DFT results

defect chalcopyrite CdAl2Se4 (I-4) / rSCAN (remark: doubtful: it includes the strain energy of another functional's geometry) / formation energy: -1.0 eV per atom
ThNiAl (P-62m) / r²SCAN / formation energy: -0.6 eV per atom
rhombohedral InGaSe₃ (R3m) / r2SCAN+rVV10 / formation energy: -0.7 eV per atom
orthorhombic SrPd₃Si₂ (Imma) / r²SCAN / formation energy: -0.8 eV per atom
cubic LaZn (Pm3̄m) / revTPSS / formation energy: -0.3 eV per atom; vs lab value: formation enthalpy -59.99 kJ/mol (powder, 298 K, solution calorimetry in liquid tin)
Sn3N4 (P31c) / r²SCAN (remark: doubtful: it includes the strain energy of another functional's geometry) / formation energy: 0.2 eV per atom
rhombohedral Ni₂B₃S₃ (R3̄) / GGA-PBE / formation energy: 0.1 eV per atom
orthorhombic Cd₃Zn₃C₂Te₂ (Cmm2) / PET-MAD-S 1.6 (machine-learned potential) / formation energy: 0.4 eV per atom